Simulation summary

ordered TiGe0.25Si0.75 (space group P2_1/m); r²SCAN; heat capacity at constant pressure at 300 K: 43.8 J/(mol K); specific heat at 300 K: 0.504 J/(g K); electrons part of heat capacity: 0.4 J/(mol K)
MnSn2S4 (space group Cmmm); r²SCAN; energy above hull: 125 meV/atom; cohesive energy: 3.63 eV/atom; states at Fermi level: 0.45 per eV per atom; unenhanced Sommerfeld coefficient: 7.49 mJ/(mol K²); density: 4.44 g/cm³; formation energy with spin-orbit coupling: -0.540 eV/atom
Hf4Be2GeSiTe2 (space group Pmm2); r2SCAN+rVV10, harmonic, at constant volume; harmonic heat capacity at 298 K by r2SCAN: 217 J/(mol K)
CuAl5 (space group P4/mmm); r²SCAN; energy above hull: 50 meV/atom; cohesive energy: 3.70 eV/atom; states at Fermi level: 0.35 per eV per atom; unenhanced Sommerfeld coefficient: 4.98 mJ/(mol K²); density: 3.65 g/cm³
zinc-blende MgS, temperature: 300; PET-OMAD, anharmonic (SCPH), at 300 K, on a structure that the potential relaxed and DFT didn't; volume at 300 K by SCPH in a learned potential: 22.72 Å³ per atom; vibrational entropy at 300 K by SCPH in a learned potential: 52.2 J/(mol K); vs experiment: MgS (Fm-3m): volume 17.61 Å³/atom (diffraction); MgS (niningerite, Fm-3m): standard entropy 50.3 J/(mol K) (298.15 K)
amorphous Nb59Ti18Ba13Si10 oxide; r2SCAN+rVV10 (remark: a learned potential made the glass); vibrational entropy at 300 K: 2.38 k_B per atom; zero-point energy: 73.1 meV/atom
TiFeCoSi (space group P4_2/mmc); PBEsol+DMFT; electronic heat capacity coefficient γ: 8.872 mJ/(mol K²)
Ti3S (space group I-4); r²SCAN; energy above hull: 24 meV/atom; cohesive energy: 5.15 eV/atom; states at Fermi level: 0.83 per eV per atom; unenhanced Sommerfeld coefficient: 7.88 mJ/(mol K²); density: 4.88 g/cm³